Computed values

Eu2BiFeO7 [Imma]
functional: r²SCAN+U
D(E_F): 0.34 per eV per atom

interface of LaAl0.25Y0.75O3 with KTa0.5Sb0.5O3, pseudomorphic on LaScO3(001)
functional: a dielectric-dependent hybrid + SOC
VBM of LaAl0.25Y0.75O3 relative to KTa0.5Sb0.5O3: 0.151 eV
calculated bandgap of LaAl0.25Y0.75O3: 6.65 eV
calculated bandgap of KTa0.5Sb0.5O3: 4.50 eV

Mn2AuSe4 [C2/m]
functional: r2SCAN
J_s: 0.48 T
spin polarisation at the Fermi level: 100 %

Ca4GeN4 [P-1]
functional: r2SCAN
average Bader volume of Ca: 13.1 Å³
average Bader volume of Ge: 10.2 Å³
average Bader volume of N: 18.5 Å³

Nb5Te4 [I4/m]
functional: PET-OMat-S (machine-learned potential)
volume: 22.7 Å^3/atom
measured: volume 21.63 Å³/atom (diffraction)

TiTaPd [P4/nmm]
functional: r2SCAN
intensity reflection coefficient at 450 nm: 56 %
intensity reflection coefficient at 550 nm: 62 %
intensity reflection coefficient at 633 nm: 59 %
intensity reflection coefficient at 650 nm: 58 %

Tl3YbS3 [P2_1/m]
functional: r²SCAN+rVV10
E_hull: 1 meV per atom
crystal binding energy relative to isolated atoms: 3.70 eV/atom
mass density: 7.56 g cm⁻³
formation energy with SOC: -1.013 eV/atom

CaIrGa4 [Pmma]
functional: r2SCAN
intensity reflection coefficient at 450 nm: 60 %
intensity reflection coefficient at 550 nm: 56 %
intensity reflection coefficient at 633 nm: 55 %
intensity reflection coefficient at 650 nm: 54 %

CeVO4 (cerium vanadate) [I4_1/amd]
functional: r²SCAN+U
magnetization M: 0.00 μB per atom

K2NiRh2O6 [C2/m]
functional: r²SCAN+U
NN Rh–O separation: 2.00 Å
NN Ni–O separation: 2.05 Å
NN K–O separation: 2.66 Å

Sr3PdGa3Ge2 [P-62m]
functional: r2SCAN
ε″ (interband, 3 eV): 12
ε″ (interband, 5 eV): 5.8

BaPt2Cu3 [P6/mmm]
functional: r2SCAN
ε″ (interband, 3 eV): 11
ε″ (interband, 5 eV): 4.7